Calculated properties

Y4Ge2N (space group No. 139) by hybrid DFT (HSE06) -> DOS near E_F (about ±0.2 eV) 0.615 states/eV per atom
CsMnC2O6 (space group No. 2) by r2SCAN+U -> energy above the hull (EAH) 0.0 meV per atom, ρ_calc 3.61 g/cc
Ba2PdCuAl4 (space group Amm2) by DFT (r2SCAN) -> 5p orbital population per Ba atom (occupied states) 6.0, barycentre of the filled part of the Ba 5p band referenced to the Fermi energy -13.89 eV, 4d orbital population per Pd atom (occupied states) 9.4, barycentre of the filled part of the Pd 4d band referenced to the Fermi energy -3.79 eV, 3d orbital population per Cu atom (occupied states) 9.7, barycentre of the filled part of the Cu 3d band referenced to the Fermi energy -3.58 eV
SiSe2 (space group P-4m2) by r2SCAN + spin-orbit coupling -> energy separation of the spin-split valence bands 0.00 meV, VB spin-splitting coefficient α 0.09 eV Å, conduction-electron spin splitting 0.00 meV
In6AlP5Sb2 (space group R3m), S substituting for P (site 2 of 5), 20% S by TM -> calculated HOMO-LUMO energy gap ΔE_HL 0.000 eV
Zn3AuSr4 (space group No. 25), -1% isotropic strain within the (001) plane by DFT (r2SCAN) -> DOS near E_F (about ±0.2 eV) 0.732 states/eV per atom, E_strain 0.721 meV per atom, mean in-plane normal stress in the tension-positive convention -0.421 GPa
TiH2I3 (space group No. 194) by r2SCAN+U+rVV10 -> calculated min. direct gap 1.40 eV, calculated fundamental gap including spin–orbit effects 1.33 eV
Ga2Cu2MgY (space group No. 164) by DFT (r2SCAN) -> C11 182 GPa, C12 68.2 GPa, C13 47.1 GPa, C33 128 GPa, C44 48.3 GPa, C14 9.1 GPa
Pd2La2AsPO2 (space group No. 99) by DFT (r2SCAN) -> average La vibrational frequency ω_av 126 cm-1, average Pd vibrational frequency ω_av 112 cm-1, average As vibrational frequency ω_av 152 cm-1, average P vibrational frequency ω_av 245 cm-1, average O vibrational frequency ω_av 347 cm-1
TiSnO4 (space group I41md), F on O's site, site 8b at 0 0.2 0.24 by r2SCAN with HSE06 band edges (remark: further charges may be stable) -> zero-phonon line for hole capture in charge state 0 3.11 eV, relaxation energy E_rel (hole capture, initial charge 0) 0.83 eV, average phonon energy for hole capture in charge state 0 78 meV, lower bound on the HR factor for hole capture at charge 0 10.7, ΔE_b (classical, nonradiative hole capture, q = 0) 1.56 eV, vertical emission energy for radiative hole capture by the 0 state 2.28 eV
Sn2AuCuY2 (space group No. 6) by DFT (r2SCAN) -> Y-4d N(E_F) per eV per Y atom 0.18, Cu-3d N(E_F) per eV per Cu atom 0.017, Au-5d N(E_F) per eV per Au atom 0.013, Sn-5s N(E_F) per eV per Sn atom 0.001, Sn-5p N(E_F) per eV per Sn atom 0.064
Sc12Co6Te (space group Im-3) by DFT (r2SCAN) -> magnetic moment 0.06 μB per atom
C24H24BN (space group No. 121) by r2SCAN+rVV10 -> mean atomic volume 9.7 A^3/atom
La3MnGaSe7 (space group P63) by r2SCAN+rVV10 -> mean force-constant self-term for La 102 N/m, mean force-constant self-term for Mn 63 N/m, mean force-constant self-term for Ga 163 N/m, mean force-constant self-term for Se 99 N/m
CuLiP3O9 (space group No. 2) by DFT (r2SCAN) -> ΔE_f -2.15 eV/atom
GaGd3O (space group No. 221), under uniaxial strain of -3.6% in the [001] direction by HSE12s (remark: not the ground state) -> calculated bandgap 0.00 eV
Cu2SiSe3 (space group No. 8), Cm-ordered by DFT (r2SCAN) -> ΔE_f -0.26 eV/atom
orthorhombic InAgS2 by hybrid DFT (HSE06) -> calculated bandgap 1.70 eV [experiment: band gap 1.98 eV (300 K, polarized electroreflectance)]
Au2SrS4 (space group No. 88) by DFT (r2SCAN) -> energy offset between the first and second valence bands 0.16 eV
SnAgMg (space group No. 216) by r2SCAN+rVV10 -> magnetic moment 0.00 μB per atom
U2PbSrO8 (space group No. 166) by DFT (r2SCAN) -> energy above the hull (EAH) 9 meV per atom, cohesive energy 6.24 eV/atom, ρ_calc 8.95 g/cc, ΔE_f with SOC -3.056 eV/atom
monoclinic Te2O5(001) deposited on hexagonal MoS2(0001) by r2SCAN+rVV10 -> ideal work of separation (W_sep) 0.226 J m⁻², shortest nearest-neighbour distance across the interface 2.99 Å, interface dipole (ID) 0.0180 eV
skutterudite Ru4LaSb12 by DFT (r2SCAN) -> mean Bader charge on lanthanum atoms 1.59 e, mean Bader charge on ruthenium atoms -0.54 e, mean Bader charge on antimony atoms 0.05 e
Ga2Sc6N (space group No. 225), +0.5% isotropic strain within the (001) plane by DFT (r2SCAN) -> mean atomic volume 18.9 A^3/atom